formula  space group  system  experimental value  method  remark  result
rhombohedral AlCuS2  R-3m  -  AlCuS2 (I-42d): band gap 3.4 eV  mBEEF  -  calculated electronic band gap 2.11 eV
Sc2O2Se  I4/mmm  -  -  DFT-r2SCAN  -  E_hull 67 meV/atom; cohesive energy per atom 6.41 eV/atom; crystal density 4.52 g cm⁻³
orthorhombic MgGaRhO4  Imma  -  -  DFT-r2SCAN  -  average Bader volume of Mg 4.4 Å^3; average Bader volume of Ga 9.0 Å^3; average Bader volume of Rh 11.5 Å^3; average Bader volume of O 12.1 Å^3
tetragonal RbTcO2F4  P-421m  -  -  r2SCAN+rVV10  -  in-plane (ab) electron effective mass 27 m₀
triclinic Hf3ZrO8  P-1  Nb_Hf, 2i position, fractional coordinates 0.22, 0.21, 0.98  -  r2SCAN with HSE06 band edges  further charges may be stable  number of unpaired electrons in the +1 charge state 0.00; number of unpaired electrons in the 0 charge state 1; number of unpaired electrons in the -1 charge state 2
orthorhombic BaCaSn2O6  Pmc21  -  -  DFT-r2SCAN  -  volume 13.4 A^3/atom
cubic MnCoIrGa  F-43m  -  -  DFT-r2SCAN  -  abs(m_spin) on Mn (SOC) 3.56 Bohr magnetons; abs(m_spin) on Co (SOC) 1.51 Bohr magnetons
cubic Y2AuMg  Fm-3m  lattice fixed to that of Y2AuZn  -  PET-MAD-S 1.6 (machine-learned potential)  -  VRH shear modulus G 25.48 GPa; E_Hill 69.16 GPa; C11 94.44 GPa; C12 73.73 GPa; C44 45.82 GPa; Poisson's ratio (Hill) 0.357
monoclinic C12H12Br2CdN2  C2/c  -  -  r2SCAN+rVV10  -  CBM effective mass 4.90 m₀
monoclinic Nb2VS4  C2/m  -  -  DFT-r2SCAN  -  average Bader volume of Nb 13.1 Å^3; average Bader volume of V 10.2 Å^3; average Bader volume of S 21.3 Å^3
tetragonal La2Pd2Pt4Si  I4/mmm  -  -  DFT-r2SCAN  -  spectral width of the hyperbolic regime 0.00 eV; interband ε2 averaged over 800–2500 nm 37
orthorhombic KMgBr3  Pnma  -  -  r2SCAN+rVV10  -  volume 28.2 A^3/atom
monoclinic Na2BiInS4  P2/c  -  -  r2SCAN+rVV10  -  bulk modulus B0 51 GPa
monoclinic InGa2Te3  C2/m  -  -  r2SCAN+rVV10  -  density of states effective mass of holes 1.5 m₀; valence-band effective DOS at 300 K 4.4e+19 cm⁻³; energy spacing of the two uppermost valence bands 0.10 eV
orthorhombic ZnTi2O2(PO4)2  Fdd2  -  -  DFT-r2SCAN  -  n-type DOS effective mass 19 m₀; CB effective density of states at 300 K 2.1e+21 cm⁻³; gap to the next-higher conduction band 0.00 eV; effective mass of holes 3.6 m₀; density of states effective mass of holes 8.9 m₀; valence-band effective DOS at 300 K 6.7e+20 cm⁻³
tetragonal Y2MgSn2  P4/mbm  -  -  DFT-r2SCAN  -  rigidity modulus 46.4 GPa; modulus of elasticity 113 GPa; Poisson's ratio 0.21; crystal density 5.52 g cm⁻³; bulk modulus 65.7 GPa; universal elastic anisotropy index 0.37
W2ReS4Se2  Cm  sheet, 2 layers  -  r2SCAN+D3(BJ)  -  cleaving energy 0.51 J m⁻²
Ta1.25V0.75O5  C2/c  random alloy  -  DFT-r2SCAN  -  volume 11.3 A^3/atom
monoclinic NiCrO(PO4)  C2/c  300 K  -  r2SCAN+U  -  third- to second-order force ratio F3/F2 in percent at classical thermal displacements 13; Γ_4ph as a percentage of Γ_total for heat-carrying phonons 9; 100 × κC/(κP + κC) 3
orthorhombic CsGd2CuSe3S  Cmcm  -  -  r2SCAN+rVV10  -  Néel point 10 K; mean-field transition temperature TMF 15 K; Weiss constant θ -19 K; spin-wave bandwidth 1.3 meV; speed of the fastest magnons 0.63 km/s; lowest magnon propagation speed 0.36 km/s
C14H11ClN2OS  P-1  -  -  r2SCAN+rVV10  -  zz component of the O electric-field-gradient tensor in its principal axis system -15.2 ×10²¹ V/m²; quadrupole asymmetry parameter for oxygen 0.13; O quadrupolar coupling constant CQ (absolute value) 9.42 MHz; highest pure quadrupole resonance frequency of oxygen 2.82 MHz; zz component of the S electric-field-gradient tensor in its principal axis system 20.5 ×10²¹ V/m²; quadrupole asymmetry parameter for sulfur 0.79
LaScSi  I4/mmm  -  -  DFT-r2SCAN  -  small-sphere absorption in water over the 400–700 nm range 17 μm²/μm³; small-sphere absorption in water over the 700–1350 nm range 4.6 μm²/μm³
trigonal Ca4Ta2O9  P-3c1  Ca_Ta + Ta_Ca antisite pair, charge: 0  -  DFT-r2SCAN  -  formation energy of a close antisite pair 1.86 eV
monoclinic Fr2Cd2O3  C2/m  -  -  DFT-r2SCAN  -  number of electrons in occupied 4d states per Cd atom 10; band center ε_4d − E_VBM of occupied Cd states -6.89 eV; number of electrons in occupied 2p states per O atom 5.3; band center ε_2p − E_VBM of occupied O states -1.28 eV
tetragonal Zn2TeSe  I-42d  F_Se  -  r2SCAN+rVV10 with HSE06 band edges  -  ε(−/+) − Ev 1.40 eV; Ec − ε(−/+) 0.89 eV
CaAg3Al  P63/mmc  -  -  DFT-r2SCAN  -  reflectance at 450 nm 63 %; reflectance at 550 nm 70 %; reflectance at 633 nm 74 %; reflectance at 650 nm 75 %
β-TeO2  Pbca  -  refractive index 2.18 (tellurite, orthorhombic, at 671 nm), size of the birefringence 0.35 (tellurite, single crystal, at 671 nm); TeO2 (alpha, tetragonal paratellurite, P41212): electronic permittivity 5.38 (single crystal, along c, 300 K, FT-IR reflectance)  DFT-HSE06  -  electronic part of the relative permittivity (εel) 4.57; refraction index 2.14; linear birefringence 0.287; sub-bandgap reflectance 0.132; αel 5.93 Å³ per formula unit
monoclinic MgCu2SnTeSe3  Cm  -  -  DFT-r2SCAN  -  average distance from the Te site to its 4 nearest neighbors 2.669 angstrom
tetragonal Cd4HgSe5  I-4  -  -  DFT-HSE06  -  calculated electronic band gap 1.14 eV
tetragonal RbCuO(110) surface  I4/mmm  -  -  DFT-r2SCAN  -  valence band maximum below the vacuum level 2.46 eV
Ti4CuNi  P4/mmm  at 2 GPa  -  DFT-PBEsol  -  volume 14.3 A^3/atom
triclinic Mo2Se3Te  P-1  P-1-ordered, unlike-pair fraction 41%  -  optB88-vdW  -  density of states within about 0.4 eV of the Fermi energy 0.328 states/eV per atom